Compound & Symmetry & Functional & Result & measured \\
\hline
SrAgAlF$_{6}$ & #163 & DFT-r2SCAN & modulus of elasticity in shear 21.8 GPa; Young's modulus of elasticity 58.7 GPa; Poisson's ratio 0.34; mass per unit volume 4.24 g/cm3; K 55.8 GPa; A^U 1.7 & - \\
luzonite-type InGa3P4 & P-43m & DFT-r2SCAN & modulus of elasticity in shear 49.6 GPa; Young's modulus of elasticity 124 GPa; Poisson's ratio 0.25; mass per unit volume 4.31 g/cm3; K 81.7 GPa; A^U 0.45 & - \\
Dy$_{3}$Ni$_{7}$B$_{2}$ & #194 & DFT-r2SCAN & modulus of elasticity in shear 75.1 GPa; Young's modulus of elasticity 193 GPa; Poisson's ratio 0.29; mass per unit volume 9.83 g/cm3; K 151 GPa; A^U 0.04 & - \\
Li$_{2}$ZnGeO$_{4}$ & #7 & r2SCAN+rVV10 & modulus of elasticity in shear 45 GPa; Young's modulus of elasticity 116 GPa & - \\
Ta4AuC3 & P63/mmc & DFT-r2SCAN & modulus of elasticity in shear 122 GPa; Young's modulus of elasticity 317 GPa; Poisson's ratio 0.31; mass per unit volume 15.4 g/cm3; K 271 GPa & - \\
wurtzite ZnSe & - & DFT-r2SCAN & modulus of elasticity in shear 29.5 GPa; Young's modulus of elasticity 76.8 GPa; Poisson's ratio 0.30; mass per unit volume 5.26 g/cm3; K 64.8 GPa; A^U 0.23 & density 5.26 g/cm³ (wurtzite, 300 K); ZnSe (F-43m): shear modulus 29.1 GPa, Young's modulus 70.3 GPa; ZnSe (zinc blende, F-43m): Poisson's ratio 0.28; ZnSe (zincblende, F-43m): bulk modulus 62 GPa (ultrasonic) \\
ordered CuTe$_{0.75}$Se$_{0.25}$ & #25 & DFT-r2SCAN & modulus of elasticity in shear 11 GPa; Young's modulus of elasticity 27 GPa & - \\
BaIn$_{2}$BiSb & #62 & r2SCAN+rVV10 & modulus of elasticity in shear 21 GPa; Young's modulus of elasticity 53 GPa & - \\
Cu$_{2}$CdGeTe$_{2}$Se$_{2}$ & #5 & DFT-r2SCAN & modulus of elasticity in shear 24 GPa; Young's modulus of elasticity 62 GPa & - \\
NaFeS2 & I-42d & DFT-r2SCAN & modulus of elasticity in shear 10 GPa; Young's modulus of elasticity 27 GPa & - \\
PbVO$_{2}$(PO$_{4}$) & #14 & DFT-r2SCAN & modulus of elasticity in shear 32.1 GPa; Young's modulus of elasticity 84.8 GPa; Poisson's ratio 0.32; mass per unit volume 5.49 g/cm3; K 72.4 GPa; A^U 1.0 & - \\
Bi$_{2}$S$_{3}$ & #166 & r2SCAN+rVV10 & modulus of elasticity in shear 21 GPa; Young's modulus of elasticity 53 GPa & Bi2S3 (Pnma): Young's modulus 41.5 GPa \\
Ba$_{2}$Au$_{2}$Sn & #71 & DFT-r2SCAN & modulus of elasticity in shear 18.8 GPa; Young's modulus of elasticity 49.6 GPa; Poisson's ratio 0.32; mass per unit volume 8.57 g/cm3; K 44.5 GPa; A^U 0.19 & - \\
SrCa(O2)2 & C2 & DFT-r2SCAN & modulus of elasticity in shear 39.3 GPa; Young's modulus of elasticity 102 GPa; Poisson's ratio 0.30; mass per unit volume 3.83 g/cm3; K 83.8 GPa; A^U 0.35 & - \\
Ti$_{3}$Co$_{4}$Cu & #166 & DFT-r2SCAN & modulus of elasticity in shear 80 GPa; Young's modulus of elasticity 207 GPa & - \\
β-Na$_{2}$S$_{2}$ & - & DFT-r2SCAN & modulus of elasticity in shear 16.8 GPa; Young's modulus of elasticity 42.0 GPa; Poisson's ratio 0.25; mass per unit volume 2.08 g/cm3; K 27.7 GPa; A^U 0.23 & density 2.05 g/cm³ (β, Li2O2 type) \\
RuTaO4 & I41md & DFT-r2SCAN & modulus of elasticity in shear 100 GPa; Young's modulus of elasticity 264 GPa & - \\
Sc$_{2}$Cr$_{2}$C$_{3}$ & #12 & DFT-r2SCAN & modulus of elasticity in shear 94.2 GPa; Young's modulus of elasticity 239 GPa; Poisson's ratio 0.27; mass per unit volume 4.65 g/cm3; K 171 GPa; A^U 0.23 & - \\
NaMo$_{2}$O$_{2}$(PO$_{4}$)(P$_{2}$O$_{7}$) & #14 & r2SCAN+U & modulus of elasticity in shear 35.8 GPa; Young's modulus of elasticity 89.1 GPa; Poisson's ratio 0.24; mass per unit volume 3.43 g/cm3; K 54.3 GPa; A^U 1.7 & - \\
Ho$_{2}$CF$_{2}$ & #164 & DFT-r2SCAN & modulus of elasticity in shear 80.5 GPa; Young's modulus of elasticity 201 GPa; Poisson's ratio 0.25; mass per unit volume 8.83 g/cm3; K 132 GPa; A^U 0.22 & - \\
Ca$_{4}$Ni$_{3}$Ga & #25 & DFT-r2SCAN & modulus of elasticity in shear 21.1 GPa; Young's modulus of elasticity 54.6 GPa; Poisson's ratio 0.29; mass per unit volume 3.66 g/cm3; K 43.9 GPa; A^U 0.42 & - \\
InAsTe$_{3}$ & #14 & DFT-r2SCAN & modulus of elasticity in shear 7 GPa; Young's modulus of elasticity 18 GPa & - \\
Fe$_{5}$Ga$_{2}$Si & #139 & DFT-r2SCAN & modulus of elasticity in shear 73.2 GPa; Young's modulus of elasticity 190 GPa; Poisson's ratio 0.30; mass per unit volume 7.58 g/cm3; K 154 GPa; A^U 1.3 & - \\
Na$_{4}$MgCl$_{6}$ & #167 & DFT-r2SCAN & modulus of elasticity in shear 7 GPa; Young's modulus of elasticity 18 GPa & - \\